{"compound": "KBaBi", "space_group": "F-43m", "method": "r²SCAN", "theoretical direct gap Eg^dir [eV]": 1.56}
{"compound": "Bi4O5F2", "space_group": "P-1", "method": "r²SCAN", "theoretical direct gap Eg^dir [eV]": 3.15, "theoretical energy gap including spin-orbit interaction [eV]": 2.44}
{"compound": "K2ZnZrSeS3", "space_group": "Cm", "method": "HSE06", "theoretical direct gap Eg^dir [eV]": 1.79, "theoretical energy gap including spin-orbit interaction [eV]": 1.77}
{"compound": "Na2CdSnS4", "space_group": "C2", "system": "on the r2SCAN+rVV10 structure", "method": "G0W0@HSE06", "theoretical direct gap Eg^dir [eV]": 3.82}
{"compound": "C3H6AuIN2S", "space_group": "P21/c", "method": "r2SCAN+rVV10", "theoretical direct gap Eg^dir [eV]": 3.02, "theoretical energy gap including spin-orbit interaction [eV]": 2.77}
{"compound": "MnPo", "space_group": "P4/nmm", "method": "r2SCANh", "theoretical direct gap Eg^dir [eV]": 2.40, "calculated density [g/cm3]": 6.54, "ΔE vs. competing phases [meV/atom]": -202}
{"compound": "Ca3VN3", "space_group": "Cmcm", "method": "GW (G0W0@r2SCAN)", "theoretical direct gap Eg^dir [eV]": 1.67, "spectral weight of the quasiparticle peak at the VBM": 0.70, "spectral weight of the quasiparticle peak at the CBM": 0.74}
{"compound": "HfTe3O8", "space_group": "Ia-3", "method": "HSE06", "theoretical direct gap Eg^dir [eV]": 5.26, "theoretical energy gap including spin-orbit interaction [eV]": 5.11}
{"compound": "TlSeO4", "space_group": "R-3", "method": "r²SCAN", "theoretical direct gap Eg^dir [eV]": 2.85, "theoretical energy gap including spin-orbit interaction [eV]": 2.35}
{"compound": "RbTmW2O8", "space_group": "C2/c", "method": "HSE06", "remark": "4f levels left out", "theoretical direct gap Eg^dir [eV]": 5.16}
{"compound": "C7H6BrCl", "space_group": "Pna21", "method": "HSE06", "theoretical direct gap Eg^dir [eV]": 4.56, "theoretical energy gap including spin-orbit interaction [eV]": 4.50}
{"compound": "defect chalcopyrite HgGa2S4", "space_group": "I-4", "method": "r2SCAN+rVV10", "theoretical direct gap Eg^dir [eV]": 2.07, "experimental value": "smallest direct gap 2.84 eV"}
{"compound": "Zn2InPN4", "space_group": "Pmn21", "method": "HSE06", "theoretical direct gap Eg^dir [eV]": 2.88}
{"compound": "NaPbYCl6", "space_group": "P-31c", "method": "HSE06", "theoretical direct gap Eg^dir [eV]": 5.18, "theoretical energy gap including spin-orbit interaction [eV]": 4.15, "theoretical min. direct gap (incl. SOC) [eV]": 4.24}
{"compound": "Sr2Cu2ZrSe5", "space_group": "C2/m", "method": "HSE06", "theoretical direct gap Eg^dir [eV]": 0.88, "theoretical energy gap including spin-orbit interaction [eV]": 0.56, "theoretical min. direct gap (incl. SOC) [eV]": 0.80}
{"compound": "bunsenite (NiO)", "system": "r2SCAN+U relaxed structure", "method": "PBE0", "theoretical direct gap Eg^dir [eV]": 5.76, "experimental value": "NiO (R-3m): band gap 4.0 eV (powder, O K-edge x-ray emission and absorption)"}
{"compound": "Ca3SnF2", "space_group": "Cmcm", "method": "HSE06", "theoretical direct gap Eg^dir [eV]": 1.46, "theoretical energy gap including spin-orbit interaction [eV]": 1.38, "theoretical min. direct gap (incl. SOC) [eV]": 1.38}
{"compound": "RbCuPtCl6", "space_group": "P312", "method": "r2SCAN+rVV10", "theoretical direct gap Eg^dir [eV]": 0.41, "theoretical energy gap including spin-orbit interaction [eV]": 0.36}
{"compound": "ScRuIrSi", "space_group": "F-43m", "method": "HSE06", "theoretical direct gap Eg^dir [eV]": 0.38, "theoretical energy gap including spin-orbit interaction [eV]": 0.16, "theoretical min. direct gap (incl. SOC) [eV]": 0.20}
{"compound": "Ag3Bi3SnSe8", "space_group": "R-3m", "method": "HSE06", "theoretical direct gap Eg^dir [eV]": 1.04, "theoretical energy gap including spin-orbit interaction [eV]": 0.43, "theoretical min. direct gap (incl. SOC) [eV]": 0.96}
{"compound": "CaMgTi2O6", "space_group": "R3", "method": "HSE06", "theoretical direct gap Eg^dir [eV]": 5.28, "theoretical energy gap including spin-orbit interaction [eV]": 5.26}
{"compound": "YAg2ScSe4", "space_group": "P2/m", "method": "HSE06", "theoretical direct gap Eg^dir [eV]": 2.21, "theoretical energy gap including spin-orbit interaction [eV]": 2.01}
{"compound": "Sr3Pb3SnS8", "space_group": "R-3m", "method": "HSE06", "theoretical direct gap Eg^dir [eV]": 1.81, "theoretical energy gap including spin-orbit interaction [eV]": 1.34, "theoretical min. direct gap (incl. SOC) [eV]": 1.75}
{"compound": "PbSnS2", "space_group": "Pmc21", "method": "HSE06+D3", "theoretical direct gap Eg^dir [eV]": 1.46, "calculated density [g/cm3]": 6.75, "ΔE vs. competing phases [meV/atom]": -3, "experimental value": "PbSnS2 (teallite, Pnma): density 6.48 g/cm³ (from X-ray cell)"}